Calculated properties

With DFT-HSE06, we obtain for Pd6SnTe2 (space group I4mm, tetragonal) a calculated VBM–CBM gap of 0.0 eV.
With DFT-r2SCAN, we obtain for Mg4STe3 (space group Pmn21) a calculated VBM–CBM gap of 3.1 eV.
When InS (Pnnm) is measured, the band gap is 1.9 eV (single crystal, 300 K, optical measurements). Calculations on InS (space group Pnnm, orthorhombic) with DFT-HSE06 yield a calculated VBM–CBM gap of 2.2 eV.
Calculations on Ba3ScNp2O9 (space group Cm, monoclinic) with DFT-HSE06 yield a calculated VBM–CBM gap of 2.5 eV.
Calculations on ordered PbS0.5Se0.25Te0.25 (space group I-4m2, tetragonal) (P = 1 GPa) with HISS yield a calculated VBM–CBM gap of 0.5 eV.
With DFT-PBEsol, we obtain for ordered ScZr1.5Ti1.5P2 (space group Pmm2, orthorhombic) (SL with (m, n) = (1, 1)) a calculated VBM–CBM gap of 0.0 eV.
With DFT-PBEsol, we obtain for Ti2Ag (space group I4/mmm, tetragonal) (uniaxially strained by -1% along [100]) a calculated VBM–CBM gap of 0.0 eV.
Calculations on a (001)-oriented surface of La4YSe5 (space group I4/m, tetragonal) (t_film = 6.0 Å) with DFT-HSE06 yield a calculated VBM–CBM gap of 0.0 eV.
Calculations on Cs6HgBr5 (space group C2/m, monoclinic) with DFT-HSE06 yield a calculated VBM–CBM gap of 0.7 eV.
Calculations on V2Ru (space group P-3m1) with WC yield a calculated VBM–CBM gap of 0.0 eV.
Calculations on Zr4N2O5 (space group I4cm, tetragonal) (-2% equibiaxial strain in (110)) with DD-r²SCANH yield a calculated VBM–CBM gap of 3.9 eV.
With r²SCAN+rVV10, we obtain for Ba5Tl2I2 (space group Cmce, orthorhombic) a calculated VBM–CBM gap of 0.1 eV.